Simulation summary

* tetragonal TiZrCu (I4mm): r²SCAN basal-plane resistivity scaling figure of merit (ρ0λ) 15.32 10⁻¹⁶ Ω m², ρλ product along [001] 25.92 10⁻¹⁶ Ω m²
* CaRhO6I (P312): MACE-MPA-0+D3(BJ) (machine-learned potential) ΔEf -1.4 eV atom⁻¹
* rhombohedral Sc17TiB36 (R-3m): r²SCAN volume 10 Å³ per atom
* tetragonal Ca2Cu3ZnAs4 (P-4m2): r²SCAN mean Bader atomic volume of calcium 14.0 Å³, mean Bader atomic volume of copper 14.5 Å³, mean Bader atomic volume of zinc 14.5 Å³, mean Bader atomic volume of arsenic 23.8 Å³
* GdSiO3(OH) (P21/c): HSE06 computed band gap 6.4 eV
* hexagonal Ba3SrTa2O9 (P63/mmc), free carriers (electrons): HSE06+SOC Seebeck coefficient S at T = 600 K and doping concentration 1e+18 cm⁻³ -712 μV K⁻¹, Seebeck coefficient S at T = 600 K and doping concentration 1e+19 cm⁻³ -515 μV K⁻¹, Seebeck coefficient S at T = 600 K and doping concentration 1e+20 cm⁻³ -322 μV K⁻¹, Seebeck coefficient S at T = 600 K and doping concentration 1e+21 cm⁻³ -147 μV K⁻¹
* triclinic C11H13FN2O5 (P-1): r²SCAN+rVV10 elastic stiffness constant C24 1.5 GPa, elastic stiffness constant C25 4.0 GPa, elastic stiffness constant C26 2.3 GPa, elastic stiffness constant C34 -6.0 GPa, elastic stiffness constant C35 -0.4 GPa, elastic stiffness constant C36 -0.3 GPa
* Sr2La2MgTi3O12 (P1): r²SCAN largest thickness-shear coupling k² 9.7 %, max. e31,f (clamped film) 2.50 C/m2, energy harvesting figure of merit in the optimum orientation 6.5 GPa
* Ba3MgGeN4 (Pnna): r²SCAN conduction-band Fröhlich electron–phonon coupling constant 1.50, electron polaron binding energy 65 meV, e⁻ polaron eff. mass 0.58 m_e, mean LO phonon frequency ωLO 43 meV
* La4MgZn (P4/mmm): r²SCAN optical absorption per unit volume of a small spherical particle in water between 400 and 700 nm 18 μm²/μm³, optical absorption per unit volume of a small spherical particle in water between 700 and 1350 nm 4.7 μm²/μm³
* trigonal RbMgCrCl6 (P312): r²SCAN+U+rVV10 Mg quadrupolar coupling magnitude 0.969 MHz, frequency of the uppermost Mg NQR line 0.291 MHz, main component Vzz of the EFG tensor at Cr 0.086 ×10²¹ V/m², asymmetry parameter η of the Cr EFG tensor 0.00, Cr quadrupolar coupling magnitude 0.310 MHz, frequency of the uppermost Cr NQR line 0.155 MHz
* orthorhombic MgSiN2: Boltzmann equation in r²SCAN wave-like tunneling fraction of the lattice thermal conductivity at room temperature from the Boltzmann transport equation with r2SCAN 0.53 %, ratio of maximum to minimum directional lattice thermal conductivity at room temperature from the Boltzmann transport equation with the r2SCAN functional 1.13, lattice contribution to the thermal conductivity along the least conducting axis at room temperature, calculated by solving the BTE with the r²SCAN functional 53.65 W/m·K, average frequency-normalised phonon broadening at room temperature at the r2SCAN level 0.4 %, r2SCAN BTE lattice thermal conductivity at room temperature, averaged over x, y and z 58.30 W/m·K; vs experiment: thermal conductivity 23 W/(m K) (polycrystal, 300 K)
* monoclinic Ba8PtAs2 (C2/m): r²SCAN As 4p orbital occupancy per atom 5.0, arsenic 4p band centre (filled states only, Fermi level at zero) -2.09 eV
* tetragonal Cs2PdI2Cl4 (I4/mmm), (100) surface plane, film thickness 16.1 Å: r²SCAN surface ionization potential (IP) 6.6 eV
* orthorhombic Cu3Zn5 (Cmmm): r²SCAN optical absorption per unit volume of a small spherical particle in water between 400 and 700 nm 18 μm²/μm³, optical absorption per unit volume of a small spherical particle in water between 700 and 1350 nm 1.1 μm²/μm³
* monoclinic Sr3Rh4Zn2 (C2/m): r²SCAN incompressibility 75 GPa